DFT results

AsP (P3m1); r²SCANh; computed band gap: 1.10 eV [observed: P0.5As0.5 (alloy, Cmce): band gap = 0.26 eV (absorption edge from polarised infrared reflection)]
Nb$_4$NiSi (I422); r²SCAN; computed band gap: 0.00 eV [observed: Nb4NiSi (phase not stated): band gap = 0 eV (a metal, no gap)]
CdZnSe2 (P-4m2), -3% uniaxial strain along [001]; HSE06@PBE; computed band gap: 1.79 eV [observed: unstrained CdZnSe2 (alloy, F-43m): band gap = 2.1 eV (experimental value quoted from Adachi's 2009 compilation)]
diamond cubic silicon (Fd$\bar{3}$m); WC; computed band gap: 0.47 eV [observed: band gap = 1.12 eV (diamond cubic, 300 K, absorptance spectroscopy with Tauc analysis)]
tetragonal thallium indium diselenide; HSE06; computed band gap: 1.13 eV [observed: band gap = 1.18 eV (300 K, optical absorption edge)]
aluminium oxychloride (AlOCl) (Pca2$_1$); HSE06; computed band gap: 5.63 eV
half-Heusler ScNiSb (F-43m), +0.75% biaxial strain in the (001) plane; HSE06; computed band gap: 0.36 eV [observed: unstrained ScNiSb (F-43m): band gap = 0.38 eV (Arrhenius fit of resistivity)]
ilmenite cadmium metastannate (R$\bar{3}$); r²SCANh; computed band gap: 2.70 eV [observed: band gap = 3.07 eV (ilmenite)]
AgTe$_2$Br (P2$_1$/c); HSE06; computed band gap: 1.73 eV
LiCaP (P6$_3$/mmc); r²SCANh; computed band gap: 2.05 eV
rocksalt strontium oxide; HSE06; computed band gap: 4.79 eV [observed: band gap = 6.0 eV]
La$_3$B$_2$N$_4$ (Immm); r²SCANh; computed band gap: 0.00 eV
lithium iron silicate (Li$_2$FeSiO$_4$) (Pmn2$_1$); PBE; computed band gap: 0.39 eV
UMgCoIr$_5$ (P4/mmm); PBE; computed band gap: 0.00 eV
CaBiO$_2$Cl (Cmcm); r²SCAN+rVV10; computed band gap: 3.89 eV
rock-salt BaSe (Fm-3m), -1% biaxial strain in the (001) plane; HSE06@PBE; computed band gap: 2.66 eV [observed: unstrained BaSe (Fm-3m): band gap = 3.7 eV]
AlBP$_2$ (P3m1); GW (G0W0@PBE); computed band gap: 1.12 eV
Re$_2$O$_4$Cl$_5$ (P1), +1.5% biaxial strain in the (001) plane; HSE06@PBE; computed band gap: 2.07 eV
RbTiTe$_2$ (R3m); r²SCAN+rVV10; computed band gap: 0.21 eV
EuBiS2F (P4/nmm); r²SCAN; computed band gap: 0.00 eV [observed: band gap = 0 eV (a metal, no gap)]
zincblende beryllium selenide, -0.75% biaxial strain in the (001) plane; PBEsol; computed band gap: 2.39 eV [observed: unstrained BeSe (F-43m): band gap = 4.2 eV]
Tl2FeSe2 (C2/m); r²SCAN; computed band gap: 0.74 eV
zirconium oxysulfide (ZrOS) (P3m1); LDA; computed band gap: 1.27 eV
wurtzite GaAs (P63mc); LDA; computed band gap: 0.26 eV [observed: GaAs (phase not stated): band gap = 1.42 eV (298 K, direct, intrinsic)]
MgSc2O4 (Fd-3m); DD-r²SCANH; computed band gap: 7.06 eV
LiBaSb (Pnma); HSE06; computed band gap: 1.03 eV
Ga$_8$Zr$_2$N$_9$ (P3m1); r²SCAN; computed band gap: 0.00 eV
NaN3 (R-3m), at 5 GPa; PBEsol; computed band gap: 3.72 eV
Hf3S3TeSe2 (P31m); HSE06@PBE; computed band gap: 0.95 eV
Li3Sb (Fm-3m), -0.5% uniaxial strain along [111]; PBE; computed band gap: 0.70 eV [observed: unstrained Li3Sb (β, Fm-3m): band gap = 1.25 eV]
NaSbN2 (R-3m); HSE06@PBE; computed band gap: 2.77 eV
NbTeF$_2$ (P4/mmm); WC; computed band gap: 0.00 eV